Crystal, Symmetry, Case, Functional, Result, measured
orthorhombic Cu2La2O5, Pbam, -, r2SCAN, formation enthalpy -2.4 eV per atom, -
Cs2AuScBr6, I4/mmm, -, r2SCAN+rVV10, ρ 4.92 g/cm^3; E_hull (compound itself excluded from the hull) 102 meV per atom; cohesive energy E_c 3.46 eV per atom, -
rock-salt CsI, -, -, LDA, calculated E_g^dir 3.839 eV, CsI (Pm-3m): band gap 6.4 eV (host lattice of activated phosphor)
L10 AuCu, P4/mmm, -, r2SCAN, "mean density of states in a window of roughly ±0.2 eV centred on E_F 0.292 states/eV per atom; Fermi velocity averaged over the Fermi surface 11.71 10⁵ m/s; Drude ħω_p (rms average over x, y and z) 8.628 eV; ab-plane unscreened plasma frequency 8.701 eV; free-carrier plasma energy in the c direction 8.480 eV; direction-averaged ρλ 8.123 10⁻¹⁶ Ω m²", -
AlB2-type B2Ti, P6/mmm, -, rSCAN, mean density of states in a window of roughly ±0.4 eV centred on E_F 0.124 states/eV per atom, -
rhombohedral Ni3O2Sn2, R-3m, -, r2SCAN, volume per atom 15 Å³ per atom, -
Cd2ZrSnO6, R3, -, HSE06, calculated minimum direct band gap 3.70 eV, -
Ag5Cl7, P1, -, HSE06, calculated E_gap 0.6 eV, -
tetragonal Fe2Si2Zr, I4/mmm, -, PBEsol, B_0 198 GPa, -
tetragonal Ca3F16Li8Mg, I4/mmm, -, r2SCAN, formation enthalpy -3.6 eV per atom, -
hexagonal C2WZr, P-6m2, -, PET-OMAD-S (machine-learned potential), elastic stiffness constant C44 140.3 GPa; Poisson's ratio (Hill) 0.261; polycrystalline longitudinal sound velocity 6.696 km/s; transverse acoustic velocity v_T in polycrystalline form 3.810 km/s; elastic-constant Debye temperature T_D 563.4 K, -
cubic Rh2Si, Fm-3m, -, r2SCAN, ρ 8.98 g/cm^3; cohesive energy E_c 5.93 eV per atom; total density of states (TDOS) at E_F 0.583 per eV per atom, "Rh2Si (α-Co2Si type, Pnma): density 9.9 g/cm³"
SrAlGeH, P3m1, +1% biaxial strain in the (0001) plane, PBE, hole effective mass m_h* harmonically averaged over directions 0.951 m₀; strain energy 1.693 meV per atom; mean in-plane stress σ_∥ (positive = tensile) 1.458 GPa, -
tetragonal Ag2NaO4P, I-42m, -, r2SCAN, ρ 4.97 g/cm^3; E_hull (compound itself excluded from the hull) 33 meV per atom; cohesive energy E_c 4.28 eV per atom, -
orthorhombic BCTa2, Cmcm, -, r2SCAN, net magnetic moment μ 0.0 μ_B/atom, -
tetragonal CaGeSb2, P4/mmm, -, PBEsol, ρ 6.08 g/cm^3; total density of states (TDOS) at E_F 0.58 per eV per atom, -
trigonal ordered Sn0.75Si0.25Se2, P-3m1, -, PBE+D3(BJ), calculated E_gap 0.2 eV, -
orthorhombic Co2La, Cmcm, -, PBE, calculated E_gap 0.0 eV, -
rhombohedral CMgN2, R-3m, -1.2% (0001) biaxial strain, PBEsol, B_0 111 GPa, -
tetragonal CsN2Ta, I-42d, -, r2SCANh, calculated E_gap 3.2 eV, "CsN2Ta (Fd-3m): band gap 2.2 eV (powder, diffuse reflectance)"
cubic CsF3Mg, Pm-3m, -, "r2SCAN, on the structure from HSE06", ion-clamped dielectric constant from the r2SCAN meta-GGA 2.36, -
CdI2-type PdTe2, -, +2.4% (0001) biaxial strain, PBEsol, lowest ω_opt(Γ) (< 0 if imaginary) 71.37 cm-1; phonon-induced electrical resistivity parallel to the basal plane at 300 K 18.65 uOhm cm; c-axis ρ_e-ph at 300 K 23.43 uOhm cm; electron-phonon coupling strength λ 0.521; mean free path of electrons at 300 K 7.354 nm, "unstrained PdTe2 (P-3m1): resistivity 23 μΩ cm (single crystal, 295 K, electrical transport), electron–phonon coupling constant 0.59 (polycrystal, by McMillan's formula, McMillan formula with mu* = 0.13); unstrained PdTe2 (hexagonal layered P-3m1): resistivity 24 μΩ cm (single crystal, in the basal plane, 300 K, four-probe electrical resistivity)"
Al3BN2P2, P-4m2, +1.6% uniaxial strain along [001], PBEsol, volume per atom 13 Å³ per atom, -
orthorhombic LiNdO2, Pmmn, -, "PBEsol, harmonic", "lowest non-acoustic phonon frequency at Γ using the PBEsol functional (negative values denote imaginary modes) 90 cm-1; PBEsol wavenumber of the highest mode at q = 0 with no LO-TO correction 587 cm-1; lowest cell-doubling zone-boundary phonon frequency from PBEsol (imaginary frequencies given as negative) 51 cm-1; most negative phonon frequency (PBEsol, 0 if no imaginary modes) 0 cm-1; upper edge of the PBEsol phonon spectrum 654 cm-1; average phonon wavenumber in GGA-PBEsol 327 cm-1", -